Formula  Space group  Theory  Remark  K/μ  Speed of longitudinal sound waves [km/s]  Transverse wave speed c_T [km/s]  Average speed of sound [km/s]  θ_Debye [K]  Minimum lattice thermal conductivity κ_min [W/m-K]  experimental value
BaH₂Ni₃O₁₀V₂  R-3m  r2SCAN+U  -  2.50  5.84  2.98  3.34  440  1.3  -
Zr2Rh2In  P4/mbm  r2SCAN  metallic, and in good metals electrons carry most of the heat  2.88  5.00  2.43  2.74  307  0.78  -
Ca₂F₇Sr  C2/m  r2SCAN  -  2.59  5.63  2.85  3.19  388  1.1  -
CoO₆TeZn  P-31c  r2SCAN+U  -  2.40  6.27  3.25  3.63  494  1.5  -
TiOCl  Pmmn  r2SCAN+U+rVV10  -  1.50  5.00  2.97  3.29  380  0.92  TiOCl (low-temperature dimerised phase, P21/m): Debye temperature = 210 K (single crystal, calorimetric, relaxation calorimetry)
GeNi₂Sc₂  Immm  r2SCAN  metallic, and in good metals electrons carry most of the heat  2.80  5.59  2.75  3.09  367  0.99  -
Bi3Mg2Sb3O14  R-3m  r2SCAN  -  1.87  6.14  3.43  3.81  486  1.3  -
Ga₂Pd₈Te  C2/m  r2SCAN  metallic, and in good metals electrons carry most of the heat  4.21  4.06  1.72  1.95  231  0.66  -